crystal; space group; expt.; theory; volume [Å³ per atom]
tetragonal chalcocite (Cu2S); -; volume = 15.02 Å³/atom (diffraction); r2SCAN meta-GGA; 15
BaGeLi2Se3Te; Cm; -; r2SCAN+rVV10; 27